Computed values

Compound & Symmetry & System & Theory & Remark & Result & observed \\
\hline
LiAlO2 & P63mc & - & r2SCAN meta-GGA & - & mass per unit volume 3.40 g/cc; signed distance to the hull of all other phases (positive above) 20 meV/atom; crystal binding energy relative to isolated atoms 5.66 eV per atom & LiAlO2 (phase not stated): density 2.55 g/cm³ \\
B2 ruthenium aluminide & - & +0.8% biaxial strain in the (001) plane & DFT (PBEsol) & - & mass per unit volume 8.000 g/cc; ⟨d_NN⟩ 2.585 angstrom; distance from aluminum to the closest atom in its first coordination shell 2.585 angstrom; longest Al bond length in the first coordination shell 2.585 angstrom; out-of-plane strain normal to (001) -0.775 % & unstrained RuAl (B2, Pm-3m): density 7.95 g/cm³ \\
Sr2NiWO6 & I4/m & - & r2SCAN meta-GGA & - & mass per unit volume 6.99 g/cc & Sr2NiWO6 (tetragonal double perovskite, I4/m): density 6.97 g/cm³ (powder, nanostructure, 292 K, X-ray density, nanocrystalline, 49 nm crystallites, XRD Rietveld refinement) \\
CaNiPt2Al2 & Cmmm & - & r2SCAN meta-GGA & - & net magnetic moment μ 0.0 Bohr magnetons per atom & - \\
Li2AgSn & F-43m & - & PET-OMAD-S (machine-learned potential) & - & volume per atom 17 Å3/atom & volume 17.58 Å³/atom (diffraction) \\
Ba2ZrTiO6 & Fm-3m & neutral O monovacancy (V_O), 40-atom cell, from the pure elements & r2SCAN meta-GGA & - & ΔE_f 6.4 eV & - \\
Li2BeSiO4 & Pc & - & r2SCAN meta-GGA & - & mass per unit volume 2.72 g/cc; signed distance to the hull of all other phases (positive above) -36 meV/atom; crystal binding energy relative to isolated atoms 5.70 eV per atom & density 2.69 g/cm³ (liberite) \\
K4H3I & Pm-3m & - & PET-OMAD-S (machine-learned potential) & - & volume per atom 32 Å3/atom & - \\
Zr2ONCl2 & R3m & - & rev-vdW-DF2 & - & ΔH_f -2.3 eV per atom & - \\
ScNi2H6 & P6_3/mcm & no spin & r2SCAN meta-GGA & - & ΔH_f -0.3 eV per atom & - \\
RbCo2F6 & P4_2/mmc & - & r2SCAN+U & - & largest atomic magnetic moment 3.11 μB; μ_0M_s 0.09 T; min(E_non-FM) − E_FM -103.8 meV per magnetic atom & - \\
YB6 (yttrium hexaboride) & Pm-3m & - & DFT (PBE) & - & N(E) within ~0.2 eV of E_F 0.121 states/eV per atom & - \\
U5C2OS2 & R3m & - & r2SCAN meta-GGA & the magnetic order is undecided & net magnetic moment μ 0.7 Bohr magnetons per atom & - \\
La3Th5P8 & C2/m & - & PBEsol, quasi-harmonic to first order & - & linear thermal expansivity α averaged from 300 K to 1000 K using the PBEsol functional 7.2 ppm/K; direction-averaged linear CTE at room temperature from PBEsol 6.7 ppm/K; Grüneisen γ (PBEsol, 300 K) 1.34; isochoric thermal pressure coefficient at room temperature calculated with the PBEsol functional 2.08 MPa/K & - \\
K2CuCl2F2 & I4/mmm & - & r2SCAN meta-GGA & - & mass per unit volume 3.07 g/cc; signed distance to the hull of all other phases (positive above) 36 meV/atom; crystal binding energy relative to isolated atoms 3.50 eV per atom; density of states at the Fermi level 0.14 per eV per atom & - \\
LiNi2FeO4 & I-4m2 & - & r2SCAN+U & - & ΔH_f -1.6 eV per atom & - \\
NaCr3O8 & C2/m & - & r2SCAN meta-GGA & - & mass per unit volume 3.25 g/cc; crystal binding energy relative to isolated atoms 4.88 eV per atom & - \\
Li11Hf10O12N9 & Immm & - & HSE06 hybrid DFT & - & volume per atom 10 Å3/atom & - \\
Sr4MnO5 & R3m & - & r2SCAN+U & - & ΔH_f -2.8 eV per atom & - \\
HgSnI2 & P-3m1 & - & r2SCAN+rVV10 & - & volume per atom 47 Å3/atom & - \\
Ca4OCl6 & R3 & - & DFT (PBE) & - & mass per unit volume 2.27 g/cc; signed distance to the hull of all other phases (positive above) 38 meV/atom; crystal binding energy relative to isolated atoms 4.26 eV per atom & - \\
LiZn & - & slab model of the (111) surface, about 11 Å thick, with Au for the outermost Li & DFT (PBE) & - & work function Φ 4.4 eV & - \\
ThOs3C & Pm-3m & - & phonons alone in PBEsol, at 300 K & - & 300 K mean free path of conduction electrons 18.1 nm & - \\
Zn3Au & Fm-3m & - & DFT (PBE) & - & volume per atom 16 Å3/atom & Zn3Au (Pm-3n): volume 15.43 Å³/atom (diffraction) \\
PtAuSn2 & P-3m1 & - & r2SCAN meta-GGA & - & net magnetic moment μ 0.0 Bohr magnetons per atom & - \\
Cd4OF6 & P-43m & - & r2SCAN meta-GGA & - & volume per atom 15 Å3/atom & Cd4OF6 (P42/nmc): volume 13.82 Å³/atom (293 K, diffraction) \\
TiPt3 & - & slab model of the (111) surface, about 9 Å thick, with Pd for the outermost Pt & WC & - & N(E) within ~0.2 eV of E_F 0.570 states/eV per atom & - \\
zinc-blende CdTe & F-43m & +1% biaxial strain in the (001) plane & Stillinger-Weber (force field) & - & lowest q = 0 optical phonon frequency ν_opt (minus sign if imaginary) 167.8 cm-1 & - \\
CaNiC & P4/mmm & - & r2SCAN meta-GGA & the magnetic order is undecided & net magnetic moment μ 0.0 Bohr magnetons per atom & - \\
CsGaSe2-mC16 & C2/c & - & G0W0 with spin-orbit coupling & - & calculated E_gap 4.3 eV & - \\
Li5Pd4Zn2Ga7 & P-3m1 & - & r2SCAN meta-GGA & - & bulk elastic modulus 91 GPa & - \\
TiSiO4 (titanium orthosilicate) & I-4m2 & +2.4% uniaxial strain along [110] & DFT (PBEsol) & - & a 3.625 angstrom; unit cell dimension c 9.266 angstrom; mass per unit volume 3.819 g/cc; ⟨d_NN⟩ 1.802 angstrom; distance from titanium to the closest atom in its first coordination shell 1.900 angstrom; longest Ti bond length in the first coordination shell 2.013 angstrom & - \\